orthorhombic Y2Mg5 (space group Ibam) was studied in r2SCAN, where its absorption cross section per unit volume of a small sphere in water from 400 to 700 nm equals 27 μm²/μm³ and its absorption cross section per unit volume of a small sphere in water from 700 to 1350 nm equals 4.7 μm²/μm³. Within r2SCAN, tetragonal BaPr2PdO5 (space group P4/mbm) is found to have a me* in the ab plane of 3.1 m0 and an electron effective mass along [001] of 3.7 m0. trigonal Sr3Cu4As4 (space group P-3m1) was studied in r2SCAN, where its Cu 3d orbital occupancy per atom equals 9.7, its mean energy of the filled copper 3d states measured from the Fermi level equals -2.93 eV, its As 4s orbital occupancy per atom equals 1.7, its mean energy of the filled arsenic 4s states measured from the Fermi level equals -10.91 eV, its As 4p orbital occupancy per atom equals 4.5 and its mean energy of the filled arsenic 4p states measured from the Fermi level equals -2.74 eV. amorphous (Al0.79B0.21)2O3 was studied in r2SCAN+rVV10 (remark: a learned potential made the glass), where its density equals 2.999 g/cm3, its elastic modulus (E) equals 147.091 GPa, its mean cationic coordination number ⟨CN⟩ equals 4.354, its avg. bond length equals 1.755 Å and its formation energy E_f equals -3.063 eV/atom. Within r2SCAN, trigonal TiNb3Sn2B2 (space group P3m1) is found to have a R at λ = 450 nm of 49 %, a R at λ = 550 nm of 47 %, a R at λ = 633 nm of 44 % and a R at λ = 650 nm of 44 %. Within r2SCAN, tetragonal La2Ni2Ga (space group P4/mbm) is found to have a density of states at the Fermi level of 0.69 per eV per atom. Within HSE06 + spin-orbit coupling, conduction-band electrons in orthorhombic C4H14F5InN2 (space group Ibam) is found to have a thermopower S with 1e+18 carriers/cm³ at 300 K of -547 uV/K, a thermopower S with 1e+19 carriers/cm³ at 300 K of -350 uV/K, a thermopower S with 1e+20 carriers/cm³ at 300 K of -166 uV/K and a thermopower S with 1e+21 carriers/cm³ at 300 K of -43 uV/K. K2HfCl2Br4 (space group C2/m) was studied in PBEsol (remark: doubtful), where its CBM effective mass equals 1.46 m0. Within r2SCAN+rVV10, a cubic Mo3Ge(100)/cubic Sr3SnO(100) stack is found to have a work of separation of 2.50 J m⁻², a shortest film–substrate distance of 2.93 Å and a contact potential difference Φ(Mo3Ge) − Φ(Sr3SnO) of 0.593 eV. A neutral Zn vacancy (4-fold site) in Sr2Zn3O5 (space group Immm) (50-atom cell) was studied in r2SCAN, where its average outward relaxation of the first-neighbor shell around the defect equals 0.208 Å and its maximum change in position of a host atom equals 0.302 Å. Within r2SCAN+rVV10, cubic La6Bi2ON (space group Fm-3m) is found to have an average Bader volume of La of 24.7 Å³, an average Bader volume of Bi of 43.0 Å³, an average Bader volume of O of 12.5 Å³ and an average Bader volume of N of 14.0 Å³. Within r2SCAN, monoclinic K3Tb2DyO6 (space group C2/m) (remark: 4f levels left out) is found to have an energy above the hull (EAH) of 0.0 meV/atom and a density of 5.94 g/cm3. monoclinic Er3FeSi3 (space group C2/m) was studied in r2SCAN, where its Er 5d orbital occupancy per atom equals 2.2, its mean energy of the filled erbium 5d states measured from the Fermi level equals -2.27 eV, its Fe 3d orbital occupancy per atom equals 6.8, its mean energy of the filled iron 3d states measured from the Fermi level equals -2.30 eV, its Si 3p orbital occupancy per atom equals 3.0 and its mean energy of the filled silicon 3p states measured from the Fermi level equals -2.88 eV. orthorhombic K2MoOS3 (space group Pnma) was studied in r2SCAN+rVV10, where its formation energy from the elements equals -1.4 eV/atom. Within LDA, CaMgSi (space group Pnma) is found to have a cell volume per atom of 22 Å³ per atom. In experiments on CaMgSi (Pnma), the volume is 22.93 Å³/atom (296 K, diffraction). tetragonal Li5PTe (space group P4/mmm) was studied in HSE06, where its calculated band gap equals 1.8 eV. tetragonal TiFe6Ga (space group P4/mmm) was studied in r2SCAN, where its R at λ = 450 nm equals 56 %, its R at λ = 550 nm equals 54 %, its R at λ = 633 nm equals 59 % and its R at λ = 650 nm equals 60 %. Within r2SCAN with HSE06 band edges, F on Se's site in Mg6SeS5 (space group C2/m) (in the growth that favours it most) is found to have a formation energy (EF = Eg/2) of 0.31 eV. monoclinic SrN6 (space group P2_1/m) was studied in HSE06+BSE, where its lowest direct exciton binding energy equals 2.483 eV and its BSE refractive index at 589 nm equals 1.833. ScZrAu2 (space group Pm) was studied in r2SCAN, where its hyperbolic bandwidth equals 0.00 eV and its mean ε2 over 800–2500 nm (interband only, no Drude term) equals 39. orthorhombic Sr2MgAsP (space group Cmc2_1) was studied in r2SCAN+rVV10 shifted to the HSE06 gap, where its n∞ equals 2.69, its high-frequency dielectric constant equals 7.23, its n at 589 nm equals 3.11, its birefringence Δn at long wavelengths equals 0.020, its birefringence at a wavelength of 589 nm equals 0.079 and its absorption threshold for vertical transitions at α = 1 μm⁻¹ equals 2.22 eV. ferroelectric orthorhombic HfO2 (-3% uniaxial strain along [010], other dimensions held) was studied in PBEsol, where its strain-induced change in total energy equals 13.18 meV/atom and its uniaxial stress σ (positive in tension) equals -12.38 GPa. monoclinic Cu8Fe2O5(PO4)4 (space group C2) was studied in r2SCAN+U, where its magnetization M equals 0.0 μB/atom. Within SevenNet-l3i5 (machine-learned potential), ScNbO4 (space group Cmmm) is found to have a cell volume per atom of 12 Å³ per atom.